formula & symmetry & case & measured & functional & remark & result \\
\hline
hexagonal Hf$_{4}$Ga$_{3}$ intermetallic & P6/mmm, no. 191 & - & - & DFT-r2SCAN & - & second-order elastic constant C$_{11}$ 272 GPa; second-order elastic constant C$_{12}$ 56.1 GPa; second-order elastic constant C$_{13}$ 59.6 GPa; second-order elastic constant C$_{33}$ 241 GPa; second-order elastic constant C$_{44}$ 92.8 GPa \\
monoclinic thallium beryllium chloride TlBeCl$_{3}$ & C2/m, no. 12 & - & - & r²SCAN+rVV10 shifted to the HSE06 gap & - & direct optical absorption onset E$_{onset}$ at 1 μm⁻¹ 5.37 eV; calculated excess of the optical onset over the energy gap 0.44 eV; direct optical absorption onset E$_{onset}$ at 10 μm⁻¹ 5.77 eV; direct absorption coefficient at 589 nm 0.00 per μm; ideal solar cell efficiency for a 0.5 μm thick absorber with direct absorption only 0.0 % \\
Zr3CSb & Cmcm & - & - & DFT-r2SCAN & - & second-order elastic constant C$_{11}$ 245 GPa; second-order elastic constant C$_{12}$ 96.3 GPa; second-order elastic constant C$_{13}$ 92.9 GPa; second-order elastic constant C$_{22}$ 176 GPa; second-order elastic constant C$_{23}$ 108 GPa; second-order elastic constant C$_{33}$ 284 GPa \\
LiPd2Sn2 & P-3m1 & - & - & DFT-r2SCAN & - & interband ε$_{2}$ averaged over 800–2500 nm 9.7 \\
trigonal CsKAsH & P3m1, no. 156 & on the lattice of CsKPH & - & DFT-HSE06 & - & lowest optical-branch frequency at the BZ center (negative for an imaginary mode) 53.50 cm^-1 \\
monoclinic gallium bismuth selenide GaBiSe & C2/m, no. 12 & - & - & r²SCAN+D3(BJ) & - & hole effective mass m$_{h}$* harmonically averaged over directions 0.193 m_e \\
trigonal iridium telluride IrTe$_{2}$ & P$\bar{3}$m1, no. 164 & - & IrTe2 (C2): volume 23.77 Å³/atom (100 K, diffraction) & optB86b-vdW & - & volume per atom 24.5 Å3/atom \\
hexagonal HoRhIn intermetallic & P$\bar{6}$2m, no. 189 & - & - & DFT-r2SCAN & metallic, and in good metals electrons carry most of the heat & bulk/shear modulus ratio 3.51; compressional wave velocity 3.85 km s⁻¹; shear-wave speed c$_{s}$ 1.75 km s⁻¹; Debye-averaged speed of sound 1.97 km s⁻¹; characteristic Debye temperature Θ 214 K; κ$_{min}$ 0.54 W/(m·K) \\
zircon-type YVO$_{4}$ & - & - & band gap 3.8 eV (zircon, single crystal, optical absorption and reflectance) & DFT-r2SCAN & - & calculated energy gap 3.34 eV \\
tetragonal UNi$_{8}$ intermetallic & I4/mmm, no. 139 & (211) facet, no spin & - & DFT-r2SCAN & - & WF 4.14 eV \\
orthorhombic MgAlBO$_{4}$ & Pnma, no. 62 & - & volume 8.66 Å³/atom (diffraction) & r²SCAN+rVV10 & - & volume per atom 8.6 Å3/atom \\
orthorhombic KMoO$_{2}$(AsO$_{4}$) & Pnma, no. 62 & - & - & DFT-r2SCAN & - & modulus of the molybdenum nuclear quadrupole coupling e²Qq/h 4.36 MHz; highest zero-field quadrupole resonance frequency of the Mo nuclei 1.21 MHz; V$_{zz}$ at the As nucleus -5.68 ×10²¹ V/m²; (V$_{xx}$ − V$_{yy}$)/V$_{zz}$ at the As site 0.56; modulus of the arsenic nuclear quadrupole coupling e²Qq/h 42.7 MHz; highest zero-field quadrupole resonance frequency of the As nuclei 22.5 MHz \\
orthorhombic CrOCl & Pmmn, no. 59 & - & - & HSEsol & - & isotropic shear modulus 22.3 GPa; E (polycrystalline average) 53.9 GPa; ν (polycrystalline) 0.208; single-crystal elastic constant C11 185 GPa; single-crystal elastic constant C12 28.9 GPa; single-crystal elastic constant C13 1.9 GPa \\
orthorhombic Sm$_{3}$Zn$_{11}$ intermetallic & Immm, no. 71 & - & - & DFT-r2SCAN & - & second-order elastic constant C$_{44}$ 53.5 GPa; second-order elastic constant C$_{55}$ 34.3 GPa; second-order elastic constant C$_{66}$ 49.6 GPa \\
rhombohedral RbBe$_{2}$(BO$_{3}$)F$_{2}$ & R$\bar{3}$c, no. 167 & at 300 K & - & DFT-r2SCAN & - & median group velocity of heat-carrying phonons along the direction of lowest thermal conductivity 1.5 km s⁻¹; τ$_{median}$ of heat carriers along the axis of smallest κ 6.5 ps \\
InGaVO4 & R3m & - & - & DFT-r2SCAN & - & smallest eigenvalue of the plasma frequency tensor 1.28 eV; intermediate principal plasma energy normalized to the largest 1; fraction of incident solar radiation absorbed by a flat surface 67 %; visible light transmittance of a film 10 nm thick 83 %; localised surface plasmon Q factor (−ε$_{1}$/ε$_{2}$) for 633 nm light 0.28; reflectivity at 633 nm 34 % \\
monoclinic C$_{6}$FI$_{2}$N$_{3}$O$_{6}$ & C2, no. 5 & at 2 GPa & - & rVV10 & - & calculated minimum direct band gap 1.582 eV \\
C3H9Br3P2 & P21/c & - & - & r²SCAN+rVV10 & - & electron DOS effective mass 3.2 m_e; 300 K effective density of conduction-band states N$_{C}$ 1.5e+20 cm⁻³; gap to the next-higher conduction band 0.00 eV; valence-band hole effective mass 2.1 m_e; density-of-states mass m$_{d}$* for holes 4.1 m_e; effective valence band density of states (300 K) 2.1e+20 cm⁻³ \\
monoclinic Ba$_{5}$Ta$_{2}$O$_{9}$(O$_{2}$) & C2/c, no. 15 & - & - & DFT-r2SCAN & - & r2SCAN gap without SOC 3.54 eV \\
double perovskite Sr$_{2}$InSbO$_{6}$ & - & - & - & DFT-r2SCAN & - & high-frequency dielectric constant ε$_{∞}$ 3.94; ε$_{ion}$ 11.4; index of refraction (n) 1.99; refractive index anisotropy (Δn) 0.008; normal-incidence reflectance below the band gap 0.109; electronic contribution to the polarizability 15.8 Å³ per formula unit \\
rhombohedral cerium neodymium nitride Ce$_{5}$Nd$_{3}$N$_{8}$ & R$\bar{3}$m, no. 166 & - & - & DFT-HSE06 & 4f moments left out & largest sphere-integrated Ce moment magnitude 0.88 Bohr magnetons \\
KRaUO4 & I4mm & - & - & r²SCAN+U & - & electron DOS effective mass 5.5 m_e; 300 K effective density of conduction-band states N$_{C}$ 3.3e+20 cm⁻³; energy separation to the next conduction band of the same spin 0.00 eV; density-of-states mass m$_{d}$* for holes 33 m_e; effective valence band density of states (300 K) 4.7e+21 cm⁻³; separation of the two highest valence bands in the VBM spin channel 1.10 eV \\
cubic chromium cobalt ruthenium silicide CrCoRuSi & F$\bar{4}$3m, no. 216 & - & - & DFT-r2SCAN & - & volume per atom 11.9 Å3/atom \\
tetragonal Ba$_{2}$Y$_{2}$LiAg$_{3}$ intermetallic & I4mm, no. 107 & - & - & MACE-MPA-0 (machine-learned potential) & without LO-TO splitting & highest phonon wavenumber at q = 0 (without LO–TO splitting) 279 cm^-1 \\